Calculated properties

* spinel CdSc2Se4, Se(Cd): r2SCAN+rVV10 with HSE06 band edges (remark: further charges may be stable) transition level above valence band (+2/+1) 0.17 eV, transition level below conduction band (+2/+1) 1.18 eV, transition level above valence band (+1/0) 0.21 eV, transition level below conduction band (+1/0) 1.14 eV
* rhombohedral Y2In2GaN5 (R-3m, rhombohedral), -0.75% biaxial strain in the (10-10) plane: HSE06 lattice constant a 3.341 Å, lattice constant c 39.14 Å, density 7.260 g/cm³, mean distance to the nearest neighbour 2.294 Å, shortest distance from N to its first shell of neighbours 2.210 Å, longest distance from N to its first shell of neighbours 2.370 Å
* trigonal HfZrTi4N6 (P3m1, trigonal), V(N)[0] (site 2 of 6), 48-atom cell: PBEsol density of states within about 0.4 eV of the Fermi level 0.395 states/eV per atom
* Li3Nb4O12 (P1): r²SCAN bulk over shear modulus 1.64, longitudinal sound speed 6.25 km/s, transverse sound speed 3.63 km/s, mean sound speed 4.02 km/s, Debye temperature 533 K, minimum lattice thermal conductivity 1.5 W/(m K)
* Y3Au2Ga4 (C2/m): r²SCAN volume 20.7 Å³ per atom
* Pb2O(SeO4) (C2/m): r²SCAN elastic constant (C11) 83.9 GPa, elastic constant (C12) 36.1 GPa, elastic constant (C13) 22.2 GPa, elastic constant (C22) 82.2 GPa, elastic constant (C23) 16.9 GPa, elastic constant (C33) 73.4 GPa
* perovskite LiEuH3: r²SCAN states at the Fermi level 0.044 per eV per atom
* SnF4 (P21/c): r2SCAN+rVV10 mean Bader charge (Sn) 2.84 e, mean Bader charge (F) -0.71 e
* Zr5Sb3N (P63/mcm), 121Sb Mössbauer spectrum: r²SCAN isomer shift against InSb (Sb) 1.83 mm/s, quadrupole coupling (Sb) 6.84 mm/s, field gradient Vzz (Sb) -15.6 ×10²¹ V/m², field gradient's asymmetry (Sb) 0.90
* L1₂-ordered Pt3Ag, -1% uniaxial strain along [110]: PBEsol mean Fermi velocity 4.331 10⁵ m/s, energy relative to the unstrained cell 0.946 meV/atom, uniaxial stress, positive in tension -2.055 GPa
* monoclinic LiSc2Br6 (C2/c, monoclinic): r2SCAN+rVV10 electron density of states mass 3.2 m_e, effective density of conduction states at 300 K 1.5e+20 per cm³, distance to the next conduction band of its spin 0.06 eV, hole mass 12 m_e, hole density of states mass 15 m_e, effective density of valence states at 300 K 1.5e+21 per cm³
* tetragonal MgZnHfO4 (P4122, tetragonal): a hybrid's calculation of manganese's light (HSE06 ΔSCF on r2SCAN+U's structure, scaled to measurement) energy of Mn²⁺'s emission 2.44 eV
* monoclinic In5Ga2Sn4 (P2/m, monoclinic): r²SCAN states at the Fermi level 0.44 per eV per atom
* Sc6CrS8 (I4/mmm): r²SCAN volume 18.6 Å³ per atom
* orthorhombic YOF (Pnma, orthorhombic), Mg(Y): r2SCAN with HSE06 band edges (remark: further charges may be stable) emission width at 300 K (electron capture at charge 0) 0.78 eV
* tetragonal Mg4Si (I4/m, tetragonal): r²SCAN density 2.07 g/cm³, energy above competing phases 190 meV/atom, cohesive energy 2.23 eV/atom, states at Fermi level 0.36 per eV per atom